DFT results

InGa₃Sb₂As₂ [P3m1, No. 156] was studied in r2SCAN (remark: metallic, and in good metals electrons carry most of the heat; the lattice part leaves out scattering by electrons, so may be too high), where its softest optical mode frequency at q = 0 (negative if unstable) equals 38.73 cm-1, its directionally averaged lattice thermal conductivity κ_L at 300 K equals 18.08 W/(m·K), its κ_L perpendicular to c at 300 K equals 19.06 W/(m·K), its lattice thermal conductivity parallel to c (300 K) equals 16.13 W/(m·K) and its direction-averaged lattice contribution to the thermal conductivity at 300 K with every element isotopically pure equals 18.32 W/(m·K).
Zr₆Sb₂P [P6̄2m, No. 189] was studied in r2SCAN, where its theoretical energy gap equals 0.0 eV.
NiMnTeS [R3m, No. 160] (at 300 K) was studied in r2SCAN+rVV10, where its median mean free path Λ of thermal energy carriers equals 34 nm, its median group speed of heat-conducting phonon modes equals 1.9 km/s and its median lifetime of heat-carrying phonons equals 18 ps.
Li₃Pt₂As [I4₁/amd, No. 141] was studied in r2SCAN, where its bandgap calculated with spin–orbit coupling (SOC) equals 0.00 eV.
Within r2SCAN + spin-orbit coupling, hole carriers in LaAgTiO₄ [P4/nmm, No. 129] is found to have a Seebeck coefficient S at T = 600 K and doping concentration 1e+18 cm⁻³ of 738 μV/K, a Seebeck coefficient S at T = 600 K and doping concentration 1e+19 cm⁻³ of 540 μV/K, a Seebeck coefficient S at T = 600 K and doping concentration 1e+20 cm⁻³ of 342 μV/K and a Seebeck coefficient S at T = 600 K and doping concentration 1e+21 cm⁻³ of 154 μV/K.
Within HSE06, a free-standing 2D crystal of Ag₂WSe₄ [I4̄2m, No. 121] (1 layer) is found to have an electron effective mass of 1.89 m₀.
Within r2SCAN+rVV10, CaSb₃ [P1̄, No. 2] is found to have a density of states at the Fermi level of 0.046 per eV per atom.
ZnGa₄Al₅ [Pmmm, No. 47] was studied in r2SCAN, where its bulk elastic modulus equals 76 GPa.
TiTa₂VS₈ [P2/m, No. 10] (on the lattice of HfTa2VS8) was studied in r2SCAN+D3(BJ), where its net spin moment equals 0.2 μ_B/atom.
Sr₃Sc₂O₆ [I4/mmm, No. 139] was studied in r2SCAN+rVV10, where its bulk elastic modulus equals 116 GPa.
Within r2SCAN, NiSi₂ [Cmce, No. 64] is found to have an unscreened intraband plasma energy of 4.20 eV, a minimum unscreened plasma energy over polarizations of 3.32 eV, a lowest plasmon frequency of 20.81 eV, an opaque-surface solar absorptance α_sol of 45 %, a visible light transmittance of a 10 nm film of 24 % and a bandwidth of hyperbolic dispersion of 0.00 eV. Measurements on NiSi2 (Fm-3m) find a plasma energy of 4.6 eV.
YTiGe [I4/mmm, No. 139] was studied in r2SCAN, where its Y atomic magnetic moment μ(Y) equals 0.23 Bohr magnetons, its Ti atomic magnetic moment μ(Ti) equals 0.99 Bohr magnetons and its Ge atomic magnetic moment μ(Ge) equals -0.08 Bohr magnetons.
Ta₃Ir₅ [Amm2, No. 38] was studied in LDA, where its atomic volume equals 15 Å3/atom.
Within r2SCAN, DyHg [Pm3̄m, No. 221] is found to have an unscreened intraband plasma energy of 4.76 eV, a lowest plasmon frequency of 7.35 eV, an opaque-surface solar absorptance α_sol of 45 %, a visible light transmittance of a 10 nm film of 27 % and a ⟨ε_2^inter⟩ (800–2500 nm) of 17.
YMg₇ [P6̄m2, No. 187] was studied in r2SCAN, where its avg. Bader charge (Y) equals -1.80 e and its avg. Bader charge (Mg) equals 0.26 e.
Within r2SCAN+rVV10, RbKCaCl₄ [I4mm, No. 107] is found to have a density of states effective mass for electrons of 0.47 m₀, a N_c at 300 K of 8e+18 cm⁻³, an energy separation to the next conduction band of 0.35 eV, a m_h of 3.9 m₀, a m*_DOS,h of 5.8 m₀ and a VB effective density of states at 300 K of 3.5e+20 cm⁻³.